formula  space group  case  functional  result  measured
ordered Mg0.4Cd0.2Zn0.4Se  Imm2, no. 44  temperature: 300, grain: 20, mass of: Mg, mass: 112.4  Boltzmann equation in r2SCAN, with Mg's mass set to 112.4  average lattice thermal conductivity at room temperature for a grain size of 20 nm (BTE, r2SCAN, atomic mass of one element modified) 1.91 W/m·K  -
C16H28Mg3N2O24  P-1, no. 2  -  r2SCAN+rVV10 shifted to the HSE06 gap  long-wavelength refractive index 1.65; optical permittivity ε_opt 2.73; RI at 589 nm 1.68; birefringence Δn at long wavelengths 0.283; birefringence value (Δn) at λ = 589 nm 0.315; Abbe number V_d 29  -
I4/mmm WSi2(110) on Pm-3m MgPd(111)  -  -  r2SCAN+rVV10  separation work 3.37 J/m2; shortest interatomic distance across the interface 2.39 Å; work function difference (WSi2 minus MgPd) -0.15 eV  -
ZnGeO3 (zinc metagermanate)  Amm2, no. 38  -  hybrid DFT (HSE06)  formation energy per atom -1.61 eV per atom  -
InxAl1−xSb (x = 0.0625)–InxGa1−xSb (x = 0.25) heterointerface, coherently strained to (001)-oriented Al0.9375Ga0.0625Sb  -  -  HSE06 with spin–orbit coupling  conduction band offset of In0.25Ga0.75Sb with respect to In0.0625Al0.9375Sb -0.663 eV; valence band offset of In0.0625Al0.9375Sb with respect to In0.25Ga0.75Sb -0.474 eV; calculated energy gap of In0.0625Al0.9375Sb 1.484 eV; calculated energy gap of In0.25Ga0.75Sb 0.348 eV  -
Ti2Mn2IrPtAl2  P-4m2, no. 115  -  DFT (r2SCAN)  K_0 179 GPa  -
Ni3Te2  P21/m, no. 11  -  DFT (r2SCAN)  K_0 78 GPa  -
N-niobium pentoxide  -  (001)-plane biaxial strain: -3.6%  hybrid DFT (HSE06)  volume per atom 13.2 A^3/atom  unstrained Nb2O5 (C2/c): volume = 11.91 Å³/atom (diffraction)
AlS (aluminum monosulfide)  P63/mmc, no. 194  -  HSE06+D3(BJ)  calculated direct gap E_g,dir 3.209 eV; orientationally averaged effective hole mass (harmonic average) 0.606 m₀  -
wurtzite-stannite Cu2ZnGeS4  Pmn21  -  DFT (r2SCAN)  maximum TSM electromechanical coupling k² 0.3 %; thin-film piezo coefficient e31f (max.) 0.17 C/m2; maximum thin-film energy harvesting figure of merit 0.3 GPa  -
MnS2 (manganese disulfide)  P63mc, no. 186  -  r2SCAN+rVV10 shifted to the HSE06 gap  calculated excess of the optical onset over the energy gap 0.41 eV; optical absorption edge at 10 μm⁻¹ (direct transitions only) 1.44 eV; direct contribution to the absorption coefficient at 589 nm 29 per μm; ideal PCE at 0.5 μm absorber thickness (direct transitions only) 17.7 %  -
orthorhombic BeSiN2(010)/orthorhombic Ag2SiO3(010) stack  -  -  r2SCAN+rVV10 with HSE06 band edges  valence band offset of BeSiN2 with respect to Ag2SiO3 -0.83 eV; conduction band offset of BeSiN2 with respect to Ag2SiO3 3.65 eV  -